crystal & symmetry & theory & mean atomic volume [Å³/atom] & experiment \\
\hline
NiPb$_2$ & P4$_2$/mnm & DFT-PBEsol & 23.8 & - \\
KLuMo$_2$O$_8$ & Pbcn & DFT-r2SCAN & 15.2 & volume = 14.95 Å³/atom (100 K, diffraction) \\
TlSnSbBr$_6$ & P312 & HSE12s & 39.1 & - \\
Sr$_2$MgAsP & Cmc2$_1$ & r2SCAN+rVV10 & 27.6 & - \\
LaHfRh2 & P4/mmm & DFT-PBEsol & 19.2 & - \\
TiNb4Pt3 & Cmmm & GAM & 16.7 & - \\
CuAlP$_2$S$_6$ & R3 & r2SCAN+rVV10 & 19.8 & - \\
PdAu$_2$O$_4$ & P4/ncc & DFT-r2SCAN & 12.8 & - \\
Ge$_2$C & Imm2 & GFN1-xTB (tight binding) & 16.1 & - \\
WNbCSn & P$\bar{3}$m1 & DFT-r2SCAN & 15.3 & - \\
MgMoO4 & I41/amd & r2SCAN+rVV10 & 12.4 & MgMoO4 (C2/m): volume = 13.23 Å³/atom (293 K, diffraction) \\
FeSi-type RuSi & P213 & DFT-r2SCAN & 13.0 & - \\
K$_2$TlGaSe$_6$ & Cm & DFT-HSE06 & 30.6 & - \\
TaMn3Ni12 & P4/mmm & DFT-r2SCAN & 11.4 & - \\
Zr3Ru4Ga & P4/mmm & DFT-r2SCAN & 16.4 & - \\
LiMoOsAl & F$\bar{4}$3m & MACE-MPA-0 (machine-learned potential) & 13.8 & - \\